Calculated properties

Y3Si5 on Si(110), with segregated As by r2SCAN with HSE06 band edges (remark: this method failed its lab check) -> barrier height Φ_Bn 0.24 eV, barrier height Φ_Bp 0.88 eV
Rb₃PaF₈ (space group I4/mmm) by r2SCAN -> calculated lowest direct bandgap 5.10 eV, calculated band gap with SOC 4.86 eV
coesite (SiO₂), T/K = 600 by r2SCAN -> κ_L along a 4.6 W/(m·K), b-axis lattice thermal conductivity 3.6 W/(m·K), κ_L along c 4.6 W/(m·K)
ErSc₃In₂N₆ (space group P3m1) by PET-OMat-S (machine-learned potential) -> lowest ω_opt(Γ) (< 0 if imaginary) 64.19 cm-1
In₃Al₅P₆Sb₂ (space group R3m) by PET-MAD-S 1.6 (machine-learned potential) -> lowest ω_opt(Γ) (< 0 if imaginary) 28.24 cm-1, lattice thermal conductivity at 300 K, averaged over x, y and z 15.31 W/(m·K), κ_L perpendicular to c at 300 K 20.21 W/(m·K), c-axis κ_lat at 300 K 5.500 W/(m·K), average κ_L at 300 K (isotopically pure) 15.37 W/(m·K)
Cd₀.₂₃₃Sr₀.₇₆₇CN₂ (space group R-3m), disordered solid solution by HSE06 -> calculated band gap with SOC 4.16 eV
Ca6NiBi2 (space group P-62m) by r2SCAN+rVV10 -> first-neighbor distance r(Ca–Ni) 3.03 angstrom, first-neighbor distance r(Ca–Bi) 3.23 angstrom
MgZnV₂O₆ (space group Cm) by r2SCAN+U -> single-crystal elastic constant C46 -11.4 GPa
CaMg₂Au₄In (space group R-3m) by r2SCAN -> Fermi-level DOS projected onto Ca 3d orbitals (per eV per Ca atom) 0.41, Fermi-level DOS projected onto Au 5d orbitals (per eV per Au atom) 0.057, Fermi-level DOS projected onto In 5s orbitals (per eV per In atom) 0.096, Fermi-level DOS projected onto In 5p orbitals (per eV per In atom) 0.54
Ca₂LuSbO₆ (space group C2/m) by r2SCAN shifted to the HSE06 gap -> RI (long-wavelength limit) 1.88, ion-clamped dielectric constant 3.53, index of refraction at 589 nm 1.90, zero-frequency electronic birefringence Δn(0) 0.020, birefringence at 589 nm 0.020, Abbe no. 47
TiMoCu₂ (space group Imm2), at the lattice parameters of TiMoAl₂ by BEEF-vdW -> density of electronic states g(E) within roughly 0.2 eV on either side of the Fermi level 1.239 states/eV per atom, mean Fermi velocity ⟨v_F⟩ 1.743 10⁵ m/s
NaBe₂In₃F₈ (space group P-3m1) by r2SCAN -> energy above hull (E_hull) 63 meV per atom, cohesion energy 4.32 eV atom⁻¹, density 4.26 g/cc
HfSnS₄ (space group C2/m), arsenic-for-sulfur substitution (next to 2 Hf and 1 Sn), substitution level 1/24 by HSE06+D3(BJ) -> substitution energy 3.0 eV
NaSrI₂Br (space group P2₁/m) by r2SCAN+rVV10 -> first-neighbor distance r(Sr–Br) 3.03 angstrom, first-neighbor distance r(Na–I) 3.13 angstrom
alpha-CsPbCl₃, p-type conduction by r2SCAN + SOC -> maximum PF/τ at 900 K with a Seebeck coefficient of at least 100 μV/K in magnitude 8.4 ×10¹⁰ W/(m K² s)
RbPt2S3 (space group R-3m) by LAK -> calculated E_gap 1.6 eV
RbMo(SO4)2 (space group P-3) by r2SCAN+U -> energy above hull (E_hull) 0.0 meV per atom, density 3.50 g/cc
Cs₂TiPo₃ (space group Cmcm) by r2SCAN+rVV10 -> energy above hull (E_hull) 0.0 meV per atom, cohesion energy 3.21 eV atom⁻¹, density 5.88 g/cc, ΔE_f with SOC -0.830 eV atom⁻¹
BaSr₂As₄ (space group Fdd2) by r2SCAN+rVV10 shifted to the HSE06 gap -> calculated energy difference ΔE (absorption onset minus band gap) 0.20 eV, direct optical absorption onset E_onset at 10 μm⁻¹ 1.73 eV, linear absorption coefficient (direct transitions, 589 nm) 31 per μm, ideal PCE at 0.5 μm absorber thickness (direct transitions only) 26.9 %
Be₃Zn₅S₅Se₃ (space group P3m1) by PET-OMat-S+D3(BJ) (machine-learned potential) -> C44 30.13 GPa, ν (Hill average) 0.298, polycrystalline P-wave velocity 5.410 km/s, transverse sound velocity v_t of the polycrystalline aggregate 2.902 km/s, Θ_D (elastic) 364.6 K
Zr₄CrC₂N₃ (space group I4mm) by PBEsol+DMFT (remark: not the ground state) -> highest long-lived on-site d-electron moment in the paramagnetic (PM) phase 2.192 Bohr magnetons, instantaneous d-shell moment (maximum over sites) 2.705 Bohr magnetons
Ba3Fe2Ge4O14 (space group C2) by r2SCAN+U -> CBM effective mass 32.00 mₑ
L12 Pt3Ga (space group Pm-3m) by r2SCAN -> average volume per atom 15 A^3/atom [experiment: Pt3Ga (P4/mbm): volume 14.76 Å³/atom (diffraction)]
CdZnS2 (space group P-4m2), +1.6% uniaxial strain along [001] by MS1 -> average volume per atom 23 A^3/atom
ZnSO4 (space group I-4) by r2SCAN -> avg. Bader vol. (Zn) 11.1 Å³, avg. Bader vol. (S) 3.5 Å³, avg. Bader vol. (O) 17.6 Å³
amorphous In49W19Sn18Zn14 oxide by r2SCAN+rVV10 (remark: a learned potential made the glass) -> vibrational specific heat (harmonic, T = 500 K) 0.416 J/g·K, vibrational specific heat (harmonic, T = 600 K) 0.429 J/g·K
C₄F₆ (space group R-3m) by TASK (remark: doubtful) -> CBM effective mass 9.33 mₑ
Rb₂CuBrCl₃ (space group Aea2) by r2SCAN+U+rVV10 -> heat of formation -1.6 eV atom⁻¹
Sr₂Ca₃Pt₂ (space group C2/m) by mBEEF -> calculated E_gap 0.0 eV
orthorhombic Mo₅TeO₁₆ by HSE06 -> calculated E_gap 0.6 eV
Ga2PtNiN (space group P4/mmm), at 10 GPa by SevenNet-0 (machine-learned potential) -> C11 294.7 GPa, C12 131.5 GPa, C13 122.5 GPa, C33 309.9 GPa, C44 -2.00 GPa
SnNBr (space group P4/nmm) by PBEsol -> average volume per atom 20 A^3/atom